Simulation summary

| Crystal | Space group | Case | Method | Remark | Result | expt. |
|---|---|---|---|---|---|---|
| SrAuZnSi2 | I-4m2 | - | DFT (r2SCAN) | - | formation energy -0.47 eV/atom | - |
| LaBe13 | Fm-3c | - | DFT (r2SCAN) | - | 11 component of the elastic stiffness tensor in Voigt notation 265 GPa; 12 component of the elastic stiffness tensor in Voigt notation 28.9 GPa; 44 component of the elastic stiffness tensor in Voigt notation 119 GPa | - |
| tantalum hemicarbide (Ta2C) | No. 62 | - | DFT (r2SCAN) | - | real permittivity ε′ at 633 nm 5.6; ε_2 at 633 nm 23 | - |
| InGaAl4Sb2As4 | Cm | - | hybrid DFT (HSE06) | - | calculated band gap 1.17 eV | - |
| Zr2CoNi6(001) | No. 12 | - | BEEF-vdW, on RPBE's structures | - | BEEF-vdW hydrogen adsorption energy E_ads -0.62 eV | - |
| ordered Al0.5In0.5P0.25As0.25Sb0.5 | No. 8 | - | DFT (r2SCAN) | without LO-TO splitting | maximum zone-center phonon frequency (no LO-TO splitting) 352 cm⁻¹ | - |
| CeCoSi | No. 129 | - | DFT (PBEsol) | - | length of lattice vector a 3.951 Å; unit-cell parameter c 6.685 Å; density 7.229 g/cc; ⟨d_NN⟩ 2.519 Å | a = 4.057, c = 6.987 Å (tetragonal CeFeSi-type, 300 K, X-ray diffraction) |
| Li2MgSiS2Te2 | No. 5 | - | DFT (PBEsol) | without LO-TO splitting | maximum zone-center phonon frequency (no LO-TO splitting) 502 cm⁻¹ | - |
| CrPd5As | P4/mmm | (101) surface, ending in half a plane of Pd over Pd and Pd | DFT (r2SCAN) | - | γ_surf 1.48 J/m^2 | - |
| Sr6Bi2AsS | No. 14 | - | r2SCAN+rVV10 | - | μ_0M 0.031 T; spin polarization ratio at the Fermi level 92 % | - |
| YMgInS4 | Imma | In on Mg's site | hybrid DFT (HSE06) | further charges may be stable | (+/0) level relative to the valence band maximum 1.70 eV; (+/0) level's depth below the conduction band minimum 0.02 eV | - |
| Y8GaSb3Te4 | No. 166 | - | r2SCAN+rVV10 | - | shortest Y–Ga distance 2.90 Å; shortest Y–Sb distance 3.02 Å; shortest Y–Te distance 3.12 Å | - |
| Na4Pa3TaN8 | No. 166 | - | DFT (r2SCAN) | - | conduction-band effective mass 4.40 m_e | - |
| MgNb2O6 | Pbcn | Al on Mg's site | r2SCAN with HSE06 band edges | further charges may be stable | FWHM at 300 K of the luminescence from hole capture by a centre of charge 0 0.66 eV | - |
| Rb2SrV4O12 | No. 125 | - | DFT (r2SCAN) | - | dE_g/dP 45.1 meV/GPa; calculated dE_g/d ln V -2.00 eV; calculated dE_g^dir/d ln V -2.00 eV; bulk modulus (K) 44.5 GPa | - |
| AgCoPaO4 | No. 74 | - | r2SCAN+U | - | size of the spin moment per cobalt atom with spin-orbit interaction included 2.60 μ_B | - |
| silver plumbite (Ag2PbO2) | No. 15 | temperature: 300 | DFT (r2SCAN) | - | κ_L along the highest-κ direction at 300 K (r2SCAN, BTE) 3.03 W/(m K); isotropic average of the lattice thermal conductivity tensor at 300 K without isotopic disorder (phonon Boltzmann equation, r2SCAN meta-GGA) 2.36 W/(m K); 4-phonon to total scattering rate ratio for heat-carrying modes (phonon BTE, r2SCAN, 300 K) 19.2 %; phonon MFP at 50% of cumulative κ_L at 300 K from the Boltzmann transport equation with r2SCAN 12.6 nm; lattice thermal conductivity along the a axis at 300 K from the Boltzmann transport equation with r2SCAN 2.52 W/(m K); r2SCAN lattice thermal conductivity κ_L in the b direction at 300 K from the phonon Boltzmann equation 1.73 W/(m K) | - |
| KYSiS4 | No. 4 | - | DFT (r2SCAN) | - | powder SHG coefficient 2.18 pm/V; maximum second-order NLO coefficient d for co-polarized fundamental and SH waves 4.69 pm/V; Miller's delta 0.064 pm/V | - |
| YMg2Cu9 | P63/mmc | - | DFT (r2SCAN) | - | vibrational free energy at 50 K 30 meV per atom; vibrational free energy at 100 K 27 meV per atom; vibrational free energy at 200 K 9 meV per atom; vibrational free energy at 298 K -20 meV per atom; vibrational free energy at 600 K -153 meV per atom; vibrational free energy at 1000 K -388 meV per atom | - |
| KLiSi2O5(100) | No. 4 | - | DFT (r2SCAN) | - | VBM depth below vacuum 5.00 eV | - |
| KPt2S3 | No. 166 | - | DFT (r2SCAN) | - | volume per atom 23.2 A^3/atom | volume 22.63 Å³/atom (diffraction) |
| Ca2HfZrN4 | P2/m | at 600 K | DFT (r2SCAN) | - | third-order anharmonic force in classically sampled thermal configurations as a percent of the harmonic force 16; Γ_4ph as a percentage of Γ_total for heat-carrying phonons 14; coherence contribution to lattice thermal conductivity in percent 11 | - |
| Ba2BN2F | No. 62 | - | DFT (r2SCAN) | - | wavenumber ν̃ of the most intense IR line 1696 cm⁻¹; highest infrared intensity among the vibrational modes 1243 km/mol; sum of IR intensities 4131 km/mol; highest longitudinal-optic (LO) polar mode frequency 1737 cm⁻¹ | - |
| RbTlGeOSe2 | No. 12 | - | r2SCAN+rVV10 | - | effective mass m_n* for electrons 15° away from the a axis 0.51 m_e; effective mass of electrons at an angle of 15° to the normal of the ab plane 0.98 m_e; electron effective mass along the b axis 3.8 m_e | - |
| SrZr(BO3)2 | No. 148 | at T = 300 K | DFT (r2SCAN) | - | phonon frequency below which 50% of the heat is carried for a grain size of 100 nm 77 cm⁻¹; phonon frequency below which 90% of the heat is carried for a grain size of 100 nm 201 cm⁻¹ | - |
| KTlBeBr4 | No. 11 | - | r2SCAN+rVV10 | - | n(K 3p) per atom summed over filled states 6.0; centroid of the occupied K 3p PDOS (E_VBM = 0) -11.95 eV; n(Tl 6s) per atom summed over filled states 2.0; centroid of the occupied Tl 6s PDOS (E_VBM = 0) -3.07 eV; n(Tl 6p) per atom summed over filled states 0.7; n(Br 4p) per atom summed over filled states 5.4 | - |
| Mg5Pt6Au | Immm | - | DFT (r2SCAN) | - | Bader partial charge averaged over Mg sites 1.63 e; Bader partial charge averaged over Pt sites -1.28 e; Bader partial charge averaged over Au sites -0.44 e | - |
| TmNi2B2C | I4/mmm | - | DFT (r2SCAN) | - | main component V_zz of the EFG tensor at Ni 2.37 ×10²¹ V/m²; (V_xx − V_yy)/V_zz at the Ni site 0.00; absolute value of eQV_zz/h at the nickel nucleus 9.29 MHz; highest NQR transition frequency for Ni 4.65 MHz; main component V_zz of the EFG tensor at B -1.32 ×10²¹ V/m²; (V_xx − V_yy)/V_zz at the B site 0.00 | - |
| ZnInAlO4(010) | No. 63 | 2 O termination above Zn, from the bulk band edges | DFT (r2SCAN) | - | surface EA 5.61 eV | - |
| Cu2ZnGa | No. 225 | - | DFT (r2SCAN) | metallic, and in good metals electrons carry most of the heat | ratio of bulk to shear moduli (K/G) 3.33; longitudinal elastic wave velocity (v_l) 4.67 km/s; speed of sound (transverse waves) 2.16 km/s; average sound velocity 2.44 km/s; Θ_D 311 K; glass limit of κ_lat 0.92 W/(m K) | - |
| KDP (KH2PO4) | No. 14 | - | DFT (r2SCAN) | - | hole eff. mass (12° from a) 10 m_e; hole effective mass along b 34 m_e | - |
| Hf4RhZn | No. 123 | biaxially strained by +1% in the (001) plane | MACE-MPA-0 (machine-learned potential) | - | lowest q = 0 optical phonon frequency ν_opt (minus sign if imaginary) 58.51 cm⁻¹ | - |